Task: estimate the r2SCAN meta-GGA result for Hf2Zn (space group I4/mmm, tetragonal).
Answer: one-dimensional rms displacement of Hf atoms at 0 K 0.031 Å and one-dimensional rms displacement of Zn atoms at 0 K 0.046 Å

Experiment gives LaBO3 (Pnma) a volume of 12.39 Å³/atom (296 K, diffraction).
Q: What does r2SCAN+rVV10 give for aragonite-type LaBO3?
A: The atomic volume is 12.2 Å^3/atom.

Q: What does r2SCAN meta-GGA give for FeNp2N3 (space group Immm, orthorhombic)?
A: The wavelength of the reflectance dip is 570 nm and the reflectance at the dip minimum is 33 %.

Q: What does r2SCAN meta-GGA give for SrTa2V2O11 (space group Cm)?
A: The b-axis electron effective mass is 0.85 m_0, the me* (5° from [100]) is 1.4 m_0 and the electron m* at 5° relative to the a–b plane normal is 3.4 m_0.

Q: What does DFT (PBEsol) give for MgPbSSe (space group P4/mmm) (on the lattice of MgCdSSe)?
A: The calculated band gap Eg is 0.00 eV.

Q: What does r2SCAN+rVV10 give for (NO2)B2F7 (space group C2/c, monoclinic)?
A: The magnetization M is 0.00 μB per atom.

Task: estimate the r2SCAN meta-GGA result for ZnScCrS4 (space group Imma, orthorhombic).
Answer: vibrational free energy at 50 K 43 meV/atom, vibrational free energy at 100 K 41 meV/atom, vibrational free energy at 200 K 28 meV/atom, vibrational free energy at 298 K 6 meV/atom, vibrational free energy at 600 K -103 meV/atom and vibrational free energy at 1000 K -307 meV/atom

Task: estimate the r2SCAN + SOC result for n-type carriers in ThCl4 (space group I41/a, tetragonal) (remark: The electrons are so heavy that they may hop rather than move in bands, which the calculation assumes).
Answer: (S²σ/τ)_max at T = 300 K 2.6 ×10¹⁰ W/(m K² s), (S²σ/τ)_max at T = 600 K 3.1 ×10¹⁰ W/(m K² s) and (S²σ/τ)_max at T = 900 K 3.2 ×10¹⁰ W/(m K² s)